DFT results

Cu4 Y1 Zn8 in I4/mmm, tetragonal by r²SCAN → volume 14.2 Å³ per atom
As2 Ba2 Cd1 in Ibam, orthorhombic by r²SCAN → volume 32.9 Å³ per atom; vs measured: As2 Ba2 Cd1 (Cmc21): volume 32.18 Å³/atom (150 K, diffraction)
Mg4Cu2Zn3 in C2/m by r²SCAN → volume 16.8 Å³ per atom
In1 Pt1 Si1 in P4/nmm, tetragonal by r²SCAN → volume 18.7 Å³ per atom